DFT results

Al2NP [No. 26] / PBEsol / bulk modulus: 128 GPa
Sc2Mn3Ru [No. 194] / r2SCAN / bulk modulus: 95 GPa
ZrB12 [No. 225] / r2SCAN, Reuss's bound at 300 K / bulk modulus: 229 GPa; vs expt.: bulk modulus = 234 GPa (from elastic constants measured at low temperature)
Hf2FePtBi2 [I-42d] / r2SCAN / bulk modulus: 135 GPa
CaLaCu3 [Cmcm] / r2SCAN / bulk modulus: 52 GPa
V3Zn2N [P4132] / r2SCAN / bulk modulus: 210 GPa
RbAcTa2O7 [No. 123] / r2SCAN / bulk modulus: 88 GPa
Re2Al [I4/mmm] / r2SCAN / bulk modulus: 275 GPa
CaBiO2Cl [No. 107] / r2SCAN+rVV10 / bulk modulus: 51 GPa
Ti3NiIr2In2Al [No. 38] / r2SCAN / bulk modulus: 166 GPa
Sc4As3Te [No. 194] / r2SCAN / bulk modulus: 85 GPa
Ba7Hf(BO3)6 [No. 148] / r2SCAN / bulk modulus: 60 GPa